DFT results

DFT-PBEsol run on Fe2Co2N (space group P4/mmm, tetragonal) finished: magnetic moment = 1.6 μB/atom
DFT-PBE run on TlAgSe (space group Pnma) finished: volumetric mass density = 8.53 g/cm³, E_compound − E_competing phases = -3 meV atom⁻¹, cohesive energy of the solid = 2.63 eV atom⁻¹ [expt.: density = 8.93 g/cm³ (TiNiSi type, X-ray diffraction)]
DFT (r2SCAN) run on Ti5Sb3 (space group I4/mcm, tetragonal) finished: volumetric mass density = 6.72 g/cm³, cohesive energy of the solid = 4.40 eV atom⁻¹, D(EF) = 0.922 per eV per atom
r²SCAN+U run on PbMnFe4O8 (space group P31m, trigonal) finished: computed smallest direct band-gap energy Eg,dir = 2.07 eV
DFT-PBE run on PtPdGe2 (space group Pmn21, orthorhombic), (010) surface, 11.4 Å film finished: work function = 4.6 eV
DFT (r2SCAN) run on Zr2Ni2Sn (space group P4/mbm, tetragonal) finished: volumetric mass density = 8.14 g/cm³, E_compound − E_competing phases = 46 meV atom⁻¹, cohesive energy of the solid = 5.38 eV atom⁻¹, D(EF) = 0.46 per eV per atom
DFT (r2SCAN) run on Mo3Ru2Rh4B6 (space group P1, triclinic) finished: magnetic moment = 0.0 μB/atom
PBEsol with the coupling to phonons run on ScZrBeAl3 (space group R-3m, rhombohedral) finished: Sommerfeld constant γ = 15.40 mJ/(mol K²)
hybrid DFT (HSE06) run on NaGeBrF2 (space group P21/m, monoclinic) finished: computed Eg = 4.9 eV
DFT-PBEsol run on LaOCl (lanthanum oxychloride) (space group P4/nmm, tetragonal), at 3 GPa finished: computed Eg = 3.8 eV
DFT-PBEsol run on Hf2TiC3 (space group P-3m1, trigonal) finished: lowest optical-branch frequency at the BZ center (negative for an imaginary mode) = 125.6 1/cm, phonon-induced electrical resistivity parallel to the basal plane at 300 K = 15.23 μΩ-cm, e-ph resistivity at 300 K (I ∥ c) = 13.64 μΩ-cm, e-ph coupling constant = 0.212, electronic mean free path ℓ at 300 K = 20.35 nm
DFT-PBEsol run on Al2BP3 (space group I-4m2, tetragonal), -0.5% uniaxial strain along [100] finished: lowest optical-branch frequency at the BZ center (negative for an imaginary mode) = 117.2 1/cm, average lattice thermal conductivity at 300 K = 44.60 W/(m·K), basal-plane (⊥ c) lattice thermal conductivity at T = 300 K = 49.93 W/(m·K), directionally averaged lattice thermal conductivity at 300 K without isotope scattering = 44.95 W/(m·K)
PET-OMat, Reuss's bound at 300 K, on a structure that the potential relaxed and DFT didn't run on Fe3TiO6 (space group P1) finished: Reuss bulk modulus at 300 K from a machine-learning interatomic potential = 153.8 GPa
DFT-PBEsol run on fluorite-type platinum dialuminide (space group Fm-3m, cubic) (remark: without LO-TO splitting) finished: maximum zone-center phonon frequency (no LO-TO splitting) = 299 1/cm
PBEsol+DMFT at 600 K with a fixed double counting, paramagnetic run on L12 Ni3Pt, double counting: fixed, kelvin: 600 finished: gap in the paramagnetic DMFT spectral function = 0.0 eV, ratio of the DMFT effective mass to the band mass = 1.8, linear specific-heat coefficient γ (DMFT, per f.u.) = 36.7 mJ/(mol K²), max. long-lived local moment mz (DMFT, PM phase) = 0.3 μ_B, largest unscreened (instantaneous) local moment along one axis within DMFT = 1.06 μ_B
DFT (r2SCAN) run on KScSe2 (space group R-3m, rhombohedral) finished: volume = 26 A^3/atom
DFT-PBEsol run on zinc-blende silicon carbide, +1% uniaxial strain along [110] finished: hole eff. mass (directional harmonic avg.) = 0.492 mₑ, isotropic shear modulus μ (Hill approximation) = 185.8 GPa, Young's modulus E in the Hill approximation = 433.2 GPa, strain energy per atom = 1.378 meV atom⁻¹, axial stress under uniaxial loading (tensile positive) = 4.454 GPa [expt.: unstrained SiC (3C, F-43m): hole mass = 0.45 m_e; unstrained SiC (F-43m): Young's modulus = 450 GPa (polycrystal, CVD, average of commercial grades); unstrained SiC (zinc blende (3C, beta), F-43m): shear modulus = 192 GPa (quoted earlier experiment)]
DFT (r2SCAN) run on Mo5N6 (space group P63/mcm, hexagonal), (10-10) surface finished: γ_surf = 2.8 J/m^2
DFT-PBEsol run on Sc2InYN4 (space group R-3m, rhombohedral) (remark: without LO-TO splitting) finished: maximum zone-center phonon frequency (no LO-TO splitting) = 609 1/cm
LDA (VWN) run on MoTi2N3 (space group I4/mmm, tetragonal) finished: DOS within ~0.2 eV of EF = 0.502 states/eV per atom
r²SCAN+rVV10 with independent particles and HSE06's gap, at long wavelengths run on Cs2ScInBr6 (space group Fm-3m, cubic) finished: IPA birefringence Δn(0) in the static limit = 0.000, index of refraction n(λ → ∞) at the independent-particle level = 1.93
DFT (r2SCAN) run on Mg2Ge3O8 (space group C2/m, monoclinic), (100) surface, 9.7 Å film finished: surface ionisation energy = 5.6 eV
hybrid DFT (HSE06) run on Ca2OCl2 (space group P-3m1, trigonal) finished: computed Eg = 5.7 eV
DFT (r2SCAN) run on TcOs3 (space group P63/mmc, hexagonal) finished: ΔHf = -0.1 eV atom⁻¹